compound & space group & functional & result \\
\hline
CsGdO$_3$Zn & Cmcm, orthorhombic & r2SCAN meta-GGA & energy above the convex hull 22 meV atom⁻¹; cohesive energy 4.85 eV/atom; calculated density 6.01 g/cm³ \\
SrCaSiO$_4$ (calcium strontium orthosilicate) & Pnma, orthorhombic & an estimate of Ce³⁺'s light (PBEsol ΔSCF and a learned potential's force constants, scaled to measurement) & estimated photon energy of 5d → 4f emission from trivalent cerium 2.75 eV \\
LaIrPH & P4/nmm & r2SCAN meta-GGA & average atomic basin volume of lanthanum from Bader analysis 20.9 Å³; average atomic basin volume of iridium from Bader analysis 17.5 Å³; average atomic basin volume of phosphorus from Bader analysis 17.8 Å³; average atomic basin volume of hydrogen from Bader analysis 9.6 Å³ \\
Al$_5$N$_6$ & Imm2, orthorhombic & derived from G₀W₀@HSE06 & E$_g$(G0W0) − E$_g$(HSE06) 1.25 eV \\